Laboratory data

| composition | unit cell volume, experimental |
|---|---|
| BiTeIO3 (P4/nmm, 24 atoms per cell, 293 K, diffraction) | 472.3 Å³, or 19.68 Å³ per atom |